Within r²SCAN, Ni2BiSb (P-6m2) is found to have a shear modulus of 49 GPa and a Young's modulus of 128 GPa.
KCoAu3(CN)6 (P312) was studied in r²SCAN, where its shear modulus equals 11.5 GPa, its Young's modulus equals 31.1 GPa, its Poisson ratio equals 0.35, its density equals 4.50 g/cm³, its hydrostatic bulk modulus equals 18.0 GPa and its universal anisotropy index equals 12. As measured, it has a density of 4.48 g/cm³ (trigonal, single crystal, measured density).
CoBe3 (I4/mmm) was studied in r²SCAN, where its shear modulus equals 108 GPa and its Young's modulus equals 266 GPa.
MnGe (P6/mmm) was studied in r²SCAN, where its shear modulus equals 85 GPa and its Young's modulus equals 208 GPa.
Within r²SCAN, Co3NiSi8 (Pm-3m) is found to have a shear modulus of 86 GPa and a Young's modulus of 225 GPa.
Within r²SCAN, Ti3Zn2O (P4_132) is found to have a shear modulus of 102 GPa, a Young's modulus of 249 GPa, a Poisson ratio of 0.22, a density of 6.11 g/cm³, a hydrostatic bulk modulus of 150 GPa and a universal anisotropy index of 0.01.
TiIr3O8 (Immm) was studied in r²SCAN, where its shear modulus equals 99.4 GPa and its Young's modulus equals 267 GPa.
Within r²SCAN, Ni2IrB (Cmcm) is found to have a shear modulus of 88.1 GPa, a Young's modulus of 239 GPa, a Poisson ratio of 0.35, a density of 13 g/cm³, a hydrostatic bulk modulus of 272 GPa and a universal anisotropy index of 0.70.
Zr6AgAu (Pm-3) was studied in r²SCAN, where its shear modulus equals 46.4 GPa, its Young's modulus equals 123 GPa, its Poisson ratio equals 0.32, its density equals 8.37 g/cm³, its hydrostatic bulk modulus equals 114 GPa and its universal anisotropy index equals 0.63.
Hf2Be17 (R-3m) was studied in r²SCAN, where its shear modulus equals 157 GPa, its Young's modulus equals 338 GPa, its Poisson ratio equals 0.08, its density equals 4.83 g/cm³, its hydrostatic bulk modulus equals 134 GPa and its universal anisotropy index equals 0.01. Measurements on it find a density of 4.78 g/cm³ (rhombohedral, X-ray density).
Nb18N19 (Pmm2) was studied in r²SCAN, where its shear modulus equals 209 GPa and its Young's modulus equals 514 GPa.
Within r2SCAN+U, WO (P42/mmc) is found to have a shear modulus of 65 GPa and a Young's modulus of 171 GPa.
Within r²SCAN, CuNi3As8O16 (C222) is found to have a shear modulus of 27 GPa and a Young's modulus of 72 GPa.
LiFeO2 (Pna2_1) was studied in r2SCAN+U, where its shear modulus equals 40.7 GPa, its Young's modulus equals 106 GPa, its Poisson ratio equals 0.30, its density equals 3.57 g/cm³, its hydrostatic bulk modulus equals 87.2 GPa and its universal anisotropy index equals 0.02. Experimentally, LiFeO2 (cubic, Fm-3m) has a density of 4.368 g/cm³ (single crystal). Experimentally, LiFeO2 (disordered rock salt, Fm-3m) has a bulk modulus of 152.8 GPa (300 K, synchrotron powder XRD).
Within r2SCAN+rVV10, HgBiAs (R3m) is found to have a shear modulus of 10 GPa and a Young's modulus of 27 GPa.
Within r²SCAN, Pd2ZnAl6 (C2/m) is found to have a shear modulus of 49.6 GPa, a Young's modulus of 131 GPa, a Poisson ratio of 0.32, a density of 5.41 g/cm³, a hydrostatic bulk modulus of 121 GPa and a universal anisotropy index of 0.66.
Pd9AuAl2 (P4/mmm) was studied in r²SCAN, where its shear modulus equals 44.5 GPa, its Young's modulus equals 123 GPa, its Poisson ratio equals 0.39, its density equals 11.3 g/cm³, its hydrostatic bulk modulus equals 180 GPa and its universal anisotropy index equals 2.2.
Within r2SCAN+rVV10, CsScO2 (I-42d) is found to have a shear modulus of 18 GPa and a Young's modulus of 49 GPa.
CoSc6Br10 (P-1) was studied in r2SCAN+rVV10, where its shear modulus equals 20.3 GPa, its Young's modulus equals 49.4 GPa, its Poisson ratio equals 0.22, its density equals 4.24 g/cm³, its hydrostatic bulk modulus equals 28.4 GPa and its universal anisotropy index equals 0.33.
CoAsTe (P2_1/c) was studied in r2SCAN+rVV10, where its shear modulus equals 86 GPa and its Young's modulus equals 207 GPa.
Within r²SCAN, Ba2SrSn2O7 (I4/mmm) is found to have a shear modulus of 69.3 GPa, a Young's modulus of 176 GPa, a Poisson ratio of 0.27, a density of 6.52 g/cm³, a hydrostatic bulk modulus of 127 GPa and a universal anisotropy index of 0.18.
YPt4Al (Cmmm) was studied in r²SCAN, where its shear modulus equals 63.5 GPa, its Young's modulus equals 171 GPa, its Poisson ratio equals 0.35, its density equals 14.2 g/cm³, its hydrostatic bulk modulus equals 185 GPa and its universal anisotropy index equals 1.6.
Cu3Au2Zn2 (C2/m) was studied in r²SCAN, where its shear modulus equals 32.4 GPa, its Young's modulus equals 90.2 GPa, its Poisson ratio equals 0.39, its density equals 12.2 g/cm³, its hydrostatic bulk modulus equals 138 GPa and its universal anisotropy index equals 1.5.
V3Co (Pm-3n) was studied in r2SCAN+rVV10, where its shear modulus equals 123 GPa and its Young's modulus equals 314 GPa.